Computed values

Within r²SCAN, BaMnTaN3 (P2_1, no. 4) is found to have a calculated direct band gap of 1.78 eV.
Nb3Ni5Sb5 (C2, no. 5) was studied in HSE06, where its calculated direct band gap equals 1.03 eV, its calculated band gap in the presence of spin-orbit coupling equals 0.70 eV and its calculated minimum direct band gap with spin-orbit coupling equals 1.00 eV.
Pb4O(BO3)(PO4) (P2_1/c, no. 14) was studied in HSE06, where its calculated direct band gap equals 4.01 eV, its calculated band gap in the presence of spin-orbit coupling equals 3.69 eV and its calculated minimum direct band gap with spin-orbit coupling equals 3.79 eV.
α-germanium selenide (Pnma, no. 62) was studied in HSE06, where its calculated direct band gap equals 1.36 eV and its calculated band gap in the presence of spin-orbit coupling equals 1.34 eV. As measured, it has a smallest direct gap of 1.15 eV (single crystal, room-temperature absorption) and a band gap of 1.16 eV (orthorhombic).
CaZnH4 (Cmcm) was studied in HSE06, where its calculated direct band gap equals 4.54 eV and its calculated band gap in the presence of spin-orbit coupling equals 4.11 eV.
CsCaI2Br (P4/mmm, no. 123) was studied in HSE06, where its calculated direct band gap equals 5.21 eV, its calculated band gap in the presence of spin-orbit coupling equals 4.70 eV and its calculated minimum direct band gap with spin-orbit coupling equals 4.86 eV.
Cs3Mn2InCl9 (P-3m1, no. 164) was studied in HSE06, where its calculated direct band gap equals 0.81 eV.
Within HSE06, Mo5Si2N4Te6S2 (P3) is found to have a calculated direct band gap of 1.68 eV, a calculated band gap in the presence of spin-orbit coupling of 1.33 eV, a crystallographic density Dx of 5.98 g cm⁻³ and an energy relative to competing phases of 43 meV/atom.
Within r2SCAN+rVV10, KLi2VS4 (Ama2, no. 40) is found to have a calculated direct band gap of 1.67 eV.
Within HSE06, magnesium aluminate (P2_1/m, no. 11) is found to have a calculated direct band gap of 6.63 eV.
Within HSE06, 2H-YCuO2 is found to have a calculated direct band gap of 4.06 eV.
aluminum oxychloride (Pmmn, no. 59) was studied in HSE06, where its calculated direct band gap equals 7.47 eV.